LDA gives a Cs_Rb^0 center in CsRbK2OI2 [I4mm] (35-atom cell) a computed largest eigenvalue gap in the neighborhood of the Fermi level of 1.201 eV and a computed gap between the highest occupied and lowest unoccupied levels of 1.201 eV. LDA gives a La_Ba center in BaOsF6 [R-3m] (1 in 4) a computed largest eigenvalue gap in the neighborhood of the Fermi level of 1.558 eV and a computed gap between the highest occupied and lowest unoccupied levels of 0.000 eV. HISS predicts that PbSn4S5 [I4] has a computed largest eigenvalue gap in the neighborhood of the Fermi level of 0.607 eV and a computed gap between the highest occupied and lowest unoccupied levels of 0.607 eV. r2SCANh gives O substituting for Cl in Fr2AgInCl6 [Fm-3m] (1 in 24) (remark: doubtful: the run may have ended in a false, metastable or unconverged electronic or spin state) a computed largest eigenvalue gap in the neighborhood of the Fermi level of 2.022 eV, a computed gap between the highest occupied and lowest unoccupied levels of 0.000 eV and a highest spin moment of any atom of 0.735 μB. GW (G0W0@PBEsol) predicts that CdSn3Zn2O6 [Pm] has a computed largest eigenvalue gap in the neighborhood of the Fermi level of 0.982 eV and a computed gap between the highest occupied and lowest unoccupied levels of 0.982 eV. r2SCAN predicts that a S_O center (site 2 of 3) in brownmillerite Ba2In2O5 (1 in 20) has a computed largest eigenvalue gap in the neighborhood of the Fermi level of 1.316 eV and a computed gap between the highest occupied and lowest unoccupied levels of 1.316 eV. In experiments on Ba2In2O5 (Ima2), the optical gap is 2.94 eV (at an unstated temperature, by diffuse reflectance spectroscopy, on a polycrystal). r2SCAN+D3(BJ) predicts that a Bi_In center in In2S3 [R-3c] (1 in 16) has a computed largest eigenvalue gap in the neighborhood of the Fermi level of 1.029 eV and a computed gap between the highest occupied and lowest unoccupied levels of 1.029 eV. Measurements on undoped In2S3 (β, I41/amd) find a band gap of 2.0 eV (direct). HSE06 predicts that a Pb_Ag center in AgInSe2 [R-3m] (14.3% Pb) has a computed largest eigenvalue gap in the neighborhood of the Fermi level of 0.876 eV and a computed gap between the highest occupied and lowest unoccupied levels of 0.000 eV. Experiment gives undoped AgInSe2 (chalcopyrite, I-42d) a band gap of 1.24 eV (direct). HSE06 gives a H_i^0 center in SrFeO2Cl [C2/m] (30-atom cell) (remark: not the ground state) a computed largest eigenvalue gap in the neighborhood of the Fermi level of 1.490 eV, a computed gap between the highest occupied and lowest unoccupied levels of 0.971 eV, a total magnetization of the cell of 29 μB and a highest spin moment of any atom of 4.045 μB. HSE06 gives Cs2Sr2AsBi [P4mm] a computed largest eigenvalue gap in the neighborhood of the Fermi level of 1.445 eV and a computed gap between the highest occupied and lowest unoccupied levels of 1.445 eV. rMGGAC gives a Se_S center (site 1 of 3) in Ba2TeS4 [P21/m] (1 in 16) a computed largest eigenvalue gap in the neighborhood of the Fermi level of 2.074 eV and a computed gap between the highest occupied and lowest unoccupied levels of 2.074 eV. HSE06 gives a neutral Te vacancy (site 2 of 3) in Cd2Hg2STe3 [Pmm2] (32-atom cell) a computed largest eigenvalue gap in the neighborhood of the Fermi level of 1.401 eV and a computed gap between the highest occupied and lowest unoccupied levels of 1.401 eV.